Computed values

| crystal | space group | method | remark | E_form [eV atom⁻¹] | experiment |
|---|---|---|---|---|---|
| TiSi3NbC5 | No. 156 | r2SCAN meta-GGA | - | -0.20 | - |
| HfNbN2 | No. 164 | optB88-vdW | - | -1.72 | - |
| HoB2C2 | No. 127 | r2SCAN meta-GGA | - | -0.55 | - |
| SrO2 | Immm | PBEsol+D3(BJ) | doubtful: it includes the strain energy of another functional's geometry | -2.05 | SrO2 (I4/mmm): formation enthalpy = -633.6 kJ/mol (298 K, Kubaschewski thermochemical tables) |
| AcZnGeI | No. 166 | r²SCAN+rVV10 | - | -0.95 | - |
| Ir4PtAl5 | No. 123 | N12 | - | -0.94 | - |
| Tl2BiInSe4 | R-3m | r2SCAN meta-GGA | - | -0.57 | - |
| NiRh3Pt | No. 12 | r2SCAN meta-GGA | - | -0.01 | - |
| ordered Ca0.5Sr0.5InCl3 | No. 146 | r2SCAN meta-GGA | - | -2.02 | - |
| ScTa3N4 | No. 221 | r2SCAN meta-GGA | - | -1.33 | - |
| Sr2MnO3 | No. 71 | DFT (PBEsol) | - | -2.43 | - |
| BaNiAs | No. 194 | r2SCAN meta-GGA | - | -0.81 | - |
| TiMo3Ga2C2 | P3m1 | r2SCAN meta-GGA | - | -0.35 | - |
| Sr2HfS4 | I4/mmm | PET-OMat-S (machine-learned potential) | - | -1.83 | - |
| Na2AgCuF6 | P21/c | r2SCAN meta-GGA | - | -2.17 | - |
| VRu2Si | No. 123 | rSCAN | doubtful: it includes the strain energy of another functional's geometry | -0.53 | - |
| PrV2O6(IO3) | No. 57 | r2SCAN meta-GGA | - | -2.23 | - |
| ordered MgHf0.5Zr0.5Rh2 | No. 123 | SCAN+rVV10 | doubtful: it includes the strain energy of another functional's geometry | -0.96 | - |
| Hf3CrPt12 | P4/mmm | r2SCAN meta-GGA | - | -0.94 | - |
| Sc3Ge2 | Cmme | r2SCAN meta-GGA | - | -0.91 | - |
| Ra2SrRuO6 | No. 225 | r2SCAN meta-GGA | - | -2.30 | - |
| ZnGaON | P3m1 | HSE06 hybrid DFT | - | -1.06 | - |
| LaPd2Bi2 | No. 129 | r²SCAN+rVV10 | - | -0.71 | - |
| CdGa2SnAs4 | No. 121 | r²SCAN+rVV10 | - | -0.29 | - |
| C9H12O4 | No. 2 | r²SCAN+rVV10 | - | -0.41 | - |
| Cu4Ni2InSn | Imma | SOGGA11 | doubtful: it includes the strain energy of another functional's geometry | -0.03 | - |
| fluorite-type AuGa2 | - | r2SCAN meta-GGA | - | -0.22 | - |
| RbMgAuTe2 | No. 67 | HSE06 hybrid DFT | doubtful: it includes the strain energy of another functional's geometry | -0.87 | - |
| Ni3CuInBi | No. 187 | PET-OMat-S (machine-learned potential) | - | 0.17 | - |
| CoNiCu3Al5 | P4mm | HSE06 hybrid DFT | - | -0.41 | - |
| Sr2YCu3O7 | No. 47 | r2SCAN meta-GGA | - | -2.08 | - |
| ordered K0.5Na0.5AgSe | No. 164 | DFT-LDA | doubtful: it includes the strain energy of another functional's geometry | -0.63 | - |